DFT results

When RhBiS2 (space group R-3m, no. 166) is calculated with DFT-r2SCAN, the cell volume per atom is 22 A^3/atom.
When amorphous Ta71Ba29 oxide is calculated with r2SCAN+rVV10 (remark: a learned potential made the glass), the gravimetric density is 7.086 g/cc, the modulus of elasticity in tension is 68.316 GPa, the mean number of nearest neighbours around a cation is 6.409, the average bond length is 2.288 Å and the formation energy E_f is -3.171 eV atom⁻¹.
We ran rVV10 on C6H18Cl4P2Si (space group P21/c) (at 0.5 GPa) (remark: doubtful) and found that its electron band mass is 2.52 m₀.
We ran the study of a defect (r2SCAN, against HSE06's band edges) on sodium in an interstitial position in BeO (space group P6_3mc, no. 186) and found that its formation energy of the defect with the Fermi level at mid-gap, under growth conditions that favour it is 6.58 eV and its sodium interstitial defect formation energy relative to the pure element, with the Fermi level at midgap is 6.58 eV.
When NiZnF4 (space group P-1, no. 2) (T/K = 300) is calculated with r2SCAN+U, the third- to second-order force ratio F_3/F_2 in percent at classical thermal displacements is 20, the % of heat-carrying phonon scattering from 4ph processes is 12 and the tunnelling contribution as a percentage of thermal conductivity is 28.
When Cr2BaO4 (space group Pmmn, no. 59) is calculated with r2SCAN+U, the B/G is 2.53, the P-wave velocity V_P is 6.05 km/s, the transverse sound velocity is 3.08 km/s, the average acoustic velocity is 3.45 km/s, the Debye characteristic temperature is 432 K and the κ_L,min is 1.2 W/(m K).
When BiCs2Te3 (space group Cmcm, no. 63) is calculated with r2SCAN+rVV10, the Bi 6s partial density of states at the Fermi level per eV per Bi atom is 0.012, the Bi 6p partial density of states at the Fermi level per eV per Bi atom is 0.078, the Te 5s partial density of states at the Fermi level per eV per Te atom is 0.004 and the Te 5p partial density of states at the Fermi level per eV per Te atom is 0.18.
We ran DFT-r2SCAN on Co0.65Zr0.2B0.15 glass (remark: a learned potential made the glass; this method failed its lab check) and found that its κ_L(300 K) is 0.76 W/(m K).
We ran DFT-HSE06 on 1T-TiSeS (space group P3m1, no. 156) and found that its calculated smallest direct band-gap energy E_g,dir is 0.68 eV and its calculated band gap in the presence of spin-orbit coupling is 0.00 eV.
We ran r2SCAN+rVV10 on the (100) surface of Rb2Se5 (space group P2_12_12_1, no. 19) (terminated by a half-occupied layer of Se, with Rb beneath, from the bulk band edges) and found that its surface IP is 4.6 eV.
When the largely disordered Pb3Be/a-ZrO2 interface, with 4.5 interfacial O atoms per nm² is calculated with r2SCAN with HSE06 band edges (remark: a learned potential made the glass; doubtful), the p-type Schottky barrier height is 3.431 eV.
We ran DFT-PBEsol on SnHgK2Se4 (space group I-42m, no. 121) (external pressure of 1 GPa) and found that its lowest zone-center optical phonon frequency (negative if imaginary) is 36.83 cm⁻¹, its mean electronic dielectric constant ε_∞ is 7.179, its zero-frequency electronic refractive index (directional average) is 2.679 and its birefringence (n_e − n_o) is 0.550.
We ran DFT-r2SCAN on Ba2SnS3F2 (space group Pnma) (at 600 K) and found that its Λ_median of heat-carrying phonons is 20 nm, its median speed of heat-carrying phonons is 2.1 km/s and its median relaxation time of heat-carrying phonons is 7.5 ps.
When an indium dopant on a cadmium site in AlCdSbTe (space group R3m, no. 160) is calculated with r2SCAN+rVV10 with HSE06 band edges (remark: further charges may be stable), the trap level E_t − E_v (1+/1-) is 1.51 eV and the trap depth E_c − E_t (1+/1-) is 0.27 eV.
We ran DFT (LDA) on VWRhNi (space group Pmmm) and found that its E_f is -0.2 eV atom⁻¹.
When AgBa (space group Pm-3m, no. 221) is calculated with DFT-r2SCAN, the imaginary part of the interband dielectric function at 0.5 eV is 1.6, the imaginary part of the interband dielectric function at 0.75 eV is 1.3, the imaginary part of the interband dielectric function at 1 eV is 1.6, the imaginary part of the interband dielectric function at 1.25 eV is 3.7, the imaginary part of the interband dielectric function at 1.5 eV is 6.0 and the imaginary part of the interband dielectric function at 2 eV is 4.5.
When Rh2MoTaTi2 (space group P4mm, no. 99) is calculated with HSE12s, the calculated bandgap is 0.0 eV.
We ran Boltzmann equation in r2SCAN on ZnMg2As2 (space group P3m1, no. 156) and found that its fractional contribution of intermode tunnelling to κ_ph at room temperature from the phonon Boltzmann equation in r2SCAN is 11.94 %, its max-to-min anisotropy ratio of the phonon thermal conductivity at room temperature from r²SCAN BTE calculations is 1.72, its lattice thermal conductivity along the least conductive direction at room temperature (BTE, r2SCAN) is 1.20 W/(m K), its mean relative spectral width of the phonon modes at room temperature from Boltzmann transport theory at the r²SCAN level is 4.11 %, its average lattice thermal conductivity at room temperature from the Boltzmann transport equation with r2SCAN is 1.78 W/(m K) and its direction-averaged κ_L (r2SCAN, 300 K, 20 nm grains) is 1.14 W/(m K).
When MnNbSi (space group P-62m, no. 189) is calculated with DFT-r2SCAN, the average linear thermal expansion coefficient at 1000 K is 8.9 ppm/K and the average linear thermal expansion coefficient at 1300 K is 9.0 ppm/K.
When Co5V4Mg (space group P4/mmm, no. 123) is calculated with DFT-PBEsol (remark: doubtful: two programs disagree under PBEsol), the refractive index at 589 nm is 4.589, the k (589 nm) is 3.818, the refractive index at 193 nm is 1.022 and the k (193 nm) is 2.317.
When Cm2TeS2 (space group P-3m1, no. 164) is calculated with r2SCAN+rVV10, the normalized first moment of the occupied Te 5p projected density of states about the VBM is -1.66 eV, the S 3p orbital occupancy per atom is 4.6 and the normalized first moment of the occupied S 3p projected density of states about the VBM is -2.57 eV.
We ran DFT-r2SCAN on an indium dopant on a silicon site in amorphous Si-N-O (40 at.% N and 20 at.% O, balance Si) (site average) (remark: the same calculation in HSE06 failed its lab check in oxides; a learned potential made the glass) and found that its trap level E_t − E_v (0/1-) is 0.31 eV and its trap level E_t − E_v (1-/2-) is 3.62 eV.
We ran DFT-r2SCAN on Ti2Ta3Al3 (space group Pmmm) and found that its N(E_F) including spin-orbit coupling is 0.74 per eV per atom and its E_coh with spin-orbit coupling is 5.60 eV atom⁻¹.
We ran DFT-r2SCAN on GaIn3La2 (space group Fmmm, no. 69) and found that its cell volume per atom is 28 A^3/atom.
When Ga4InSb5 (space group Imm2, no. 44) is calculated with DFT-r2SCAN, the volumetric mass density is 5.55 g/cc, the energy relative to competing phases is 8 meV per atom and the cohesive energy (E_coh) is 2.88 eV atom⁻¹.
When Au4LaCa2Ba (space group R-3m, no. 166) is calculated with DFT-r2SCAN, the minimum La–Au interatomic distance is 3.05 Å, the minimum Ca–Au interatomic distance is 3.10 Å and the minimum Ba–Au interatomic distance is 3.42 Å.
When IrPd3Al4 (space group P4/mmm) is calculated with DFT-r2SCAN, the Ir 5d orbital occupancy per atom is 8.2, the E_F-referenced center of mass of the occupied Ir 5d partial DOS is -3.81 eV, the Pd 4d orbital occupancy per atom is 9.4, the E_F-referenced center of mass of the occupied Pd 4d partial DOS is -4.21 eV, the Al 3p orbital occupancy per atom is 2.2 and the E_F-referenced center of mass of the occupied Al 3p partial DOS is -4.68 eV.
When C24H12Cl4N4O2S8 (space group P-1, no. 2) (external pressure of 2 GPa) is calculated with rVV10, the cell volume per atom is 12 A^3/atom. In experiments on C24H12Cl4N4O2S8 (P-1) at ambient pressure, the volume is 13.26 Å³/atom (293 K, diffraction).
When Ti3B (space group Pnma, no. 62) is calculated with DFT-r2SCAN, the E_f is -0.4 eV atom⁻¹.
We ran DFT-r2SCAN on Lu2Mo2C3 (space group C2/m) and found that its size of the Mo NMR quadrupolar coupling C_Q is 5.42 MHz and its max. NQR freq. (Mo) is 1.61 MHz.
We ran DFT-r2SCAN on Y2Pd3Ga4Al (space group P-4m2) and found that its Bader partial charge averaged over Y sites is 1.77 e, its Bader partial charge averaged over Pd sites is -1.22 e, its Bader partial charge averaged over Ga sites is -0.29 e and its Bader partial charge averaged over Al sites is 1.27 e.
When a lanthanum dopant on a strontium site in MoSr3O6 (space group P2_1/c, no. 14) (2a position (0, 0, 0), optimal growth conditions for forming this defect) is calculated with r2SCAN with HSE06 band edges (remark: further charges may be stable; Its formation energy is below zero at every Fermi level, so either the crystal takes up this defect in bulk, or a competing phase that would limit it isn't listed), the charge-state +1 formation energy (E_F at the VB maximum) is -2.98 eV.